When Zn2GeN2 (P1) is calculated with DFT (r2SCAN), the calculated band-gap energy is 0.00 eV.

When Sc3InGa2N6 (P3m1) (lattice fixed to that of Sc3InAl2N6) is calculated with GW (G0W0 from HSE06), the calculated band-gap energy is 1.70 eV.

When MnVS3 (P21/m) is calculated with hybrid DFT (HSE06), the calculated band-gap energy is 0.00 eV.

We ran HSE06+D3(BJ) on C26H26Br2N2Te3 (P-1) and found that its calculated band-gap energy is 1.45 eV.

We ran HISS on HgPb2Cl4 (C2/m) and found that its calculated band-gap energy is 3.06 eV.

When Ba2AuP (Fm-3m) is calculated with HISS+SOC, the calculated band-gap energy is 1.11 eV.

When Ag3NbTe4 (P-43m) is calculated with hybrid DFT (HSE06), the calculated band-gap energy is 1.64 eV.

We ran hybrid DFT (HSE06) on CaY2O2 (I4/mmm) and found that its calculated band-gap energy is 0.00 eV.

When Sn3S2Te (P-3m1) is calculated with r2SCAN+rVV10, the calculated band-gap energy is 0.00 eV.

When Si3GeSn2 (I-4m2) (under biaxial strain of +1% in the (001) plane) is calculated with r2SCANh, the calculated band-gap energy is 0.77 eV.

When C4H4N6S4Zn (P212121) is calculated with hybrid DFT (HSE06), the calculated band-gap energy is 4.14 eV.

When Fe12As5 (R32) is calculated with DFT (r2SCAN), the calculated band-gap energy is 0.00 eV.

We ran hybrid DFT (HSE06) on La2HfN2Te2 (I4/mmm) and found that its calculated band-gap energy is 1.24 eV.

We ran DFT (r2SCAN) on LaYOs2Ge2Si4 (Amm2) and found that its calculated band-gap energy is 0.00 eV.

We ran hybrid DFT (HSE06) on K3Sb2Cl9 (P-3m1) and found that its calculated band-gap energy is 2.76 eV.

When Hg2Nb2O7 (Fd-3m) is calculated with DFT (r2SCAN), the calculated band-gap energy is 1.03 eV. In the lab, Hg2Nb2O7 (Fd-3m) shows a band gap of 1.8 eV.

When Ni3Pd2Se8 (C2/m) is calculated with hybrid DFT (HSE06), the calculated band-gap energy is 0.00 eV.

When manganese gallium selenide (I-4) (UUDD spin arrangement) is calculated with hybrid DFT (HSE06), the calculated band-gap energy is 2.58 eV. In experiments on MnGa2Se4 (I-4), the band gap is 2.5 eV (single crystal, 298 K, optical absorption edge).

When La2(C3H2O6)3·6H2O (R32) is calculated with hybrid DFT (HSE06), the calculated band-gap energy is 5.85 eV.

We ran hybrid DFT (HSE06) on RbAg3Br6 (P1) and found that its calculated band-gap energy is 0.00 eV.

When Cs2NpBr6(111) (Fm-3m) (12.7 Å thick film) is calculated with HISS, the calculated band-gap energy is 4.09 eV.

We ran r2SCAN0 on CaSiN2 (Cmce) and found that its calculated band-gap energy is 4.40 eV. In experiments on CaSiN2 (orthorhombic, Pbca), the optical gap is 4.16 eV (powder, diffuse reflection spectrum).

We ran HSE12s on magnesium orthosilicate (P-3m1) (-2.25% [1-100] uniaxial strain) and found that its calculated band-gap energy is 7.13 eV. Measurements on unstrained Mg2SiO4 (forsterite, Pnma) find an optical gap of 7.5 eV (single crystal, onset of absorption, possibly excitonic, band gap may be higher, optical transmission).

When Ca2RhN2(001) (I4/mmm) (12.2 Å thick film) is calculated with hybrid DFT (HSE06), the calculated band-gap energy is 0.00 eV.